Computed values

formula; symmetry; case; theory; remark; highest zone-center phonon [cm⁻¹]; experiment
Rb3KNa2Bi2; P3m1; -; r2SCAN+rVV10; without LO-TO splitting; 141; -
CsVOBr3Cl; P1, #1; lattice parameters set to RbVOBr3Cl values; rVV10; without LO-TO splitting; 954; -
LaAs2O4Br; P4/mmm; -; DFT-PBEsol; without LO-TO splitting; 525; -
CoNiAs; F-43m, #216; -; MACE-MPA-0 (machine-learned potential); without LO-TO splitting; 263; -
TiWO5; Pmc21, #26; -; PET-OMAD-S (machine-learned potential); without LO-TO splitting; 1029; -
MgZnSe2; R3m, #160; -; PET-OMat-S (machine-learned potential); without LO-TO splitting; 282; -
BiZrNbO6; P-31c; -; DFT (r2SCAN); "has imaginary modes; without LO-TO splitting"; 706; -
InGa2P2Sb; Cm, #8; -; DFT (r2SCAN); without LO-TO splitting; 359; -
Ag2GaAlO4; I-4, #82; -; DFT (r2SCAN); without LO-TO splitting; 786; -
Rb2GeF2Cl4; C2/m; -; DFT-PBEsol; without LO-TO splitting; 570; -
NiIr2Se4; C2/m, #12; -; SevenNet-l3i5 (machine-learned potential); without LO-TO splitting; 220; -
TiCr2Mn; F-43m, #216; -; DFT (r2SCAN); without LO-TO splitting; 330; -
CeNi; Pm-3m, #221; -; MACE-MPA-0 (machine-learned potential); without LO-TO splitting; 107; -
Cs5HF4; C2/m, #12; -; PET-MAD-S 1.6 (machine-learned potential); without LO-TO splitting; 594; -
aluminum niobate; I41md, #109; +2.25% shear deformation between [001] and [100]; hybrid DFT (HSE06); without LO-TO splitting; 881; -
half-Heusler LuNiBi; -; -; DFT-PBEsol; without LO-TO splitting; 181; -
iridium(III) bromide; C2/m, #12; -; r2SCAN+rVV10; without LO-TO splitting; 225; -
AlTiNbO6; P42nm; -; DFT (r2SCAN); "has imaginary modes; without LO-TO splitting"; 844; -
C6H4BCl3N2Se; C2/m, #12; under 6 GPa; r2SCAN+D3(BJ); without LO-TO splitting; 3303; -
CdHg4ZnS6; Cm; -; DFT-PBEsol; without LO-TO splitting; 299; -
titanium dioxide; C2/m, #12; lattice parameters set to ZrO2 values; DFT (r2SCAN); without LO-TO splitting; 668; unstrained TiO2 (rutile, P42/mnm): highest zone-centre phonon = 24.78 THz (B2g mode, Raman scattering)
zirconium disulfide; P63mc, #186; -4.5% biaxial strain in (0001), no Poisson relaxation; rev-vdW-DF2; without LO-TO splitting; 375; unstrained ZrS2 (P-3m1): highest zone-centre phonon = 335 cm⁻¹ (Raman at room temperature)
Cu2ZnSnSeS3; P1, #1; -; DFT (r2SCAN); without LO-TO splitting; 333; -
Ba5Bi2OSe; P4/mmm, #123; -; r2SCAN+rVV10; "has imaginary modes; without LO-TO splitting"; 228; -
NbIrPb; F-43m, #216; -; DFT-PBEsol; without LO-TO splitting; 182; -
In3AsS3; Cm; -; PET-OMat-S (machine-learned potential); without LO-TO splitting; 323; -
Zr3Cu2AuAl3; P-62m, #189; -; DFT-PBEsol; without LO-TO splitting; 338; -
Hf2ZrTiO8; Imm2, #44; -; DFT-PBEsol; without LO-TO splitting; 790; -
chalcopyrite silver aluminum selenide; -; uniaxial [100] strain of -1%; DFT (r2SCAN); without LO-TO splitting; 360; -
CdAl4P4Se; R3m; -; DFT-PBEsol; without LO-TO splitting; 450; -
Ba2CaWO6; Fm-3m; -; DFT (r2SCAN); without LO-TO splitting; 844; highest zone-centre phonon = 838 cm⁻¹ (powder, Raman)
CuFeTeO6; P42nm, #102; -; r2SCAN+U; without LO-TO splitting; 739; -